DFT results

Calculations on triclinic C14H14FNO2 in P-1 with r2SCAN+rVV10 yield a formation energy from the elements of -0.25 eV per atom.
With HSE06 hybrid DFT, we obtain for triclinic V2Si4O11 in P-1 a formation energy from the elements of -2.79 eV per atom.
With r2SCAN meta-GGA, we obtain for cubic Na3AsSe4 in I-43m a formation energy from the elements of -0.85 eV per atom.
Calculations on monoclinic Pd4ZrHf2As4 in Pm with r2SCAN meta-GGA yield a formation energy from the elements of -0.88 eV per atom.
With r2SCAN meta-GGA, we obtain for orthorhombic Ir2Sr2O7 in Imma a formation energy from the elements of -1.77 eV per atom.
With PET-MAD (a learned potential that was trained on r2SCAN), at its own relaxed structure and not DFT's, we obtain for orthorhombic AlLa in Cmcm a formation energy from the elements of -0.46 eV per atom.
Calculations on LiMoO2 in C2/m with r2SCAN+U yield a formation energy from the elements of -2.06 eV per atom.
With r2SCAN meta-GGA, we obtain for monoclinic Pa3Rb4Si4O17 in C2/m a formation energy from the elements of -3.17 eV per atom.
Calculations on rhombohedral Ni2FeTi3P6O24 in R3 with r2SCAN+U yield a formation energy from the elements of -2.53 eV per atom.
In experiments on Mg(OH)2 (P-3m1), the formation enthalpy is -924.8 kJ/mol (298.15 K, assessed experimental reference value). Calculations on brucite MDH with r2SCAN+rVV10 yield a formation energy from the elements of -1.91 eV per atom.
With r2SCAN meta-GGA, we obtain for monoclinic Os4La7C9 in C2/m a formation energy from the elements of -0.40 eV per atom.
Calculations on orthorhombic MoSi in Pnma with PET-OMAD-S (machine-learned potential) yield a formation energy from the elements of -0.32 eV per atom.